DFT results

1. strontium lanthanum silver sulfide (SrLaAgS3) (space group #11): r²SCAN+rVV10 constant-volume heat capacity at 50 K 51.0 J/(mol K), constant-volume heat capacity at 100 K 98.4 J/(mol K), constant-volume heat capacity at 200 K 132.6 J/(mol K), constant-volume heat capacity at 298 K 141.6 J/(mol K), constant-volume heat capacity at 600 K 147.6 J/(mol K), constant-volume heat capacity at 1000 K 148.8 J/(mol K)
2. palladium gold telluride (Pd8Au2Te) (space group #12), (100) surface plane, film thickness 6.9 Å: PBEsol+DMFT γel 13.50 mJ/(mol K²)
3. tetragonal spinel Zn2GeO4: r²SCAN constant-volume heat capacity at 50 K 16.1 J/(mol K), constant-volume heat capacity at 100 K 50.4 J/(mol K), constant-volume heat capacity at 200 K 102.9 J/(mol K), constant-volume heat capacity at 298 K 131.6 J/(mol K), constant-volume heat capacity at 600 K 161.7 J/(mol K), constant-volume heat capacity at 1000 K 169.4 J/(mol K); vs measured: Zn2GeO4 (R-3): heat capacity = 131.9 J/(mol K) (298.15 K, calorimetry)
4. lanthanum platinum silicide (La2Pt8Si) (space group #38): r²SCAN distance to the convex hull 0.0 meV/atom, energy of cohesion 6.30 eV atom⁻¹, total density of states (TDOS) at EF 0.43 per eV per atom, γ_bare 11.0 mJ/(mol K²), mass per unit volume 15.02 g/cm^3, E_form (SOC) -0.997 eV atom⁻¹
5. tungsten rhenium carbide (W2Re10C7) (space group #194): PET-MAD, by thermodynamic integration melting temperature Tm calculated with a foundation potential 2557 K, melting enthalpy ΔHm from a foundation-model potential 1239 kJ/mol, volume change on melting (universal potential) 10.3 %
6. ScZr2ZnN (space group P4/mmm): r²SCAN distance to the convex hull 63 meV/atom, energy of cohesion 5.32 eV atom⁻¹, total density of states (TDOS) at EF 0.44 per eV per atom, γ_bare 5.15 mJ/(mol K²), mass per unit volume 5.94 g/cm^3
7. zirconium molybdenum nitride (ZrMo2N) (space group #129): PBEsol+DMFT γel 5.344 mJ/(mol K²)
8. intermetallic Nb6WAl (space group #200): PBEsol+DMFT γel 19.016 mJ/(mol K²)
9. intermetallic TiNbCo10 (space group #12): PBEsol+DMFT γel 125.5 mJ/(mol K²)
10. SrMnIrSi2 (space group I-4m2): r²SCAN distance to the convex hull 24 meV/atom, energy of cohesion 4.98 eV atom⁻¹, total density of states (TDOS) at EF 0.36 per eV per atom, γ_bare 4.30 mJ/(mol K²), mass per unit volume 7.31 g/cm^3, E_form (SOC) -0.680 eV atom⁻¹
11. intermetallic Sr2RhGa (space group #160): r²SCAN+rVV10 distance to the convex hull 17 meV/atom, energy of cohesion 3.68 eV atom⁻¹, total density of states (TDOS) at EF 0.67 per eV per atom, γ_bare 6.28 mJ/(mol K²), mass per unit volume 4.46 g/cm^3
12. intermetallic YMg14Hf (space group #38): r²SCAN distance to the convex hull 79 meV/atom, energy of cohesion 2.10 eV atom⁻¹, total density of states (TDOS) at EF 0.53 per eV per atom, γ_bare 20.0 mJ/(mol K²), mass per unit volume 2.71 g/cm^3, E_form (SOC) 0.052 eV atom⁻¹
13. Al4SiO8 (space group C2/m): harmonic phonons in HSE06 (as a correction to r²SCAN's) vibrational entropy at 298 K (HSE06) 140 J/(mol K), CV (298 K, harmonic, HSE06) 199 J/(mol K), HSE06 ratio of the top to the bottom of the first phonon gap (1 if gapless) 1, HSE06 hybrid-functional frequency of the top Gamma-point mode excluding the LO shift 957 cm^-1, largest imaginary phonon frequency (HSE06, given as negative, 0 if none) 0 cm^-1, HSE06 frequency of the softest zone-centre optic mode (negative when imaginary) 182 cm^-1
14. cesium lithium mercury sulfide (CsLiHgS2) (space group #67): r²SCAN+rVV10 entropy of lattice vibrations at 50 K 41.5 J/(mol K), entropy of lattice vibrations at 100 K 87.5 J/(mol K), entropy of lattice vibrations at 200 K 152.0 J/(mol K), entropy of lattice vibrations at 298 K 196.5 J/(mol K), entropy of lattice vibrations at 600 K 280.0 J/(mol K), entropy of lattice vibrations at 1000 K 342.5 J/(mol K)
15. ZnH2Se2O8 (space group #14): r²SCAN constant-volume heat capacity at 50 K 47 J/(mol K), constant-volume heat capacity at 100 K 100 J/(mol K), constant-volume heat capacity at 200 K 169 J/(mol K), constant-volume heat capacity at 298 K 211 J/(mol K), constant-volume heat capacity at 600 K 270 J/(mol K), constant-volume heat capacity at 1000 K 296 J/(mol K)
16. intermetallic MgZnGa2 (space group #63): r²SCAN distance to the convex hull 56 meV/atom, energy of cohesion 2.28 eV atom⁻¹, total density of states (TDOS) at EF 0.27 per eV per atom, γ_bare 2.56 mJ/(mol K²), mass per unit volume 5.43 g/cm^3